DFT results

B<sub>4</sub>NP<sub>2</sub>As (P3m1) / sX-LDA / calculated smallest direct gap 0.506 eV
LiIn5S4Se4 (P-42m), -2% uniaxial strain along [110] / DFT-LDA / calculated smallest direct gap 0.969 eV
potassium lanthanum bismuth sulfide (K<sub>2</sub>LaBiS<sub>4</sub>) (P2/m) / r2SCAN meta-GGA / calculated smallest direct gap 2.541 eV
stannite Ag<sub>2</sub>CdSnS<sub>4</sub> / HSEsol / calculated smallest direct gap 1.203 eV
lead cadmium sulfide (Pb<sub>3</sub>CdS<sub>4</sub>) (Amm2) / HSE06 hybrid DFT / calculated smallest direct gap 1.444 eV / hole mass (harmonic mean over directions) 0.240 m_e
GeGa<sub>2</sub>O<sub>4</sub> (Ama2), +2% biaxial strain in the (010) plane / mBEEF / calculated smallest direct gap 3.868 eV
barium niobium oxide (BaNb<sub>2</sub>O<sub>6</sub>) (Pmma) / DFT (PBEsol) / calculated smallest direct gap 2.491 eV; vs expt.: BaNb2O6 (C2221): band gap = 3.77 eV (powder, diffuse reflectance)
BeHg<sub>2</sub>Te<sub>2</sub>Se (Cm) / r2SCAN meta-GGA (remark: doubtful: the gap is so narrow that the bands may be crossed or inverted) / calculated smallest direct gap 0.143 eV
α-AgAlO<sub>2</sub>, -0.5% biaxial strain in the (0001) plane / DD-RSH-CAM / calculated smallest direct gap 5.090 eV
HgO (P3221), +2.4% uniaxial strain along [0001] / DFT-LDA / calculated smallest direct gap 1.229 eV
Ba<sub>3</sub>As<sub>2</sub>S<sub>8</sub> (P-3m1) / HSE06 hybrid DFT / calculated smallest direct gap 2.314 eV / hole mass (harmonic mean over directions) 0.757 m_e / median energy of the optical transitions 7.337 eV
silver indium bromide (AgInBr<sub>4</sub>) (I-4), at 3 GPa / HISS+SOC / calculated smallest direct gap 3.642 eV
indium gallium scandium antimonide (InGa<sub>5</sub>ScSb<sub>7</sub>) (R3m) / revPBE0+SOC / calculated smallest direct gap 0.990 eV
zinc telluride (ZnTe) (P6<sub>4</sub>22), -1% biaxial strain in the (10-10) plane / GW (G₀W₀@HSE06) / calculated smallest direct gap 1.520 eV; vs expt.: unstrained ZnTe (F-43m): band gap = 2.39 eV (2 K)
sodium silver phosphide (Na<sub>2</sub>AgP) (Cmcm) / HSE06 hybrid DFT / calculated smallest direct gap 1.266 eV
Al<sub>4</sub>PAs<sub>3</sub> (P-4m2) / HSE06 hybrid DFT / calculated smallest direct gap 2.128 eV
MgCdHg<sub>4</sub>Se<sub>2</sub>Te<sub>4</sub> (C2) / BEEF-vdW / calculated smallest direct gap 1.409 eV
C<sub>6</sub>Br<sub>3</sub>F<sub>3</sub> (C2/c) / HSE06+D3(BJ) / calculated smallest direct gap 4.065 eV
potassium beryllium fluoride (KBe<sub>2</sub>F<sub>5</sub>) (C2), -1% uniaxial strain along [001] / HSE06 hybrid DFT / calculated smallest direct gap 9.507 eV / energy relative to the unstrained cell 0.262 meV/atom / uniaxial stress, positive in tension -0.230 GPa
InGaAl₄N₃P₃ (Cm), ε = +3% along [100], all other strain components zero / r2SCAN0+SOC / calculated smallest direct gap 1.876 eV / energy relative to the unstrained cell 9.658 meV/atom / uniaxial stress, positive in tension 6.508 GPa
Hf4Se2TeS5 (Cm) / r2SCAN+SOC / calculated smallest direct gap 0.545 eV
K<sub>4</sub>Pb<sub>4</sub>As<sub>2</sub>SbP (Cm) / HSE06 hybrid DFT / calculated smallest direct gap 0.885 eV
potassium sodium barium bromide (KNaBa<sub>2</sub>Br<sub>6</sub>) (R3), +1.5% biaxial strain in the (0001) plane / HISS / calculated smallest direct gap 6.081 eV
Na<sub>3</sub>WO<sub>3</sub>F<sub>3</sub> (R3), +2.4% uniaxial strain along [0001] / AM05 / calculated smallest direct gap 4.611 eV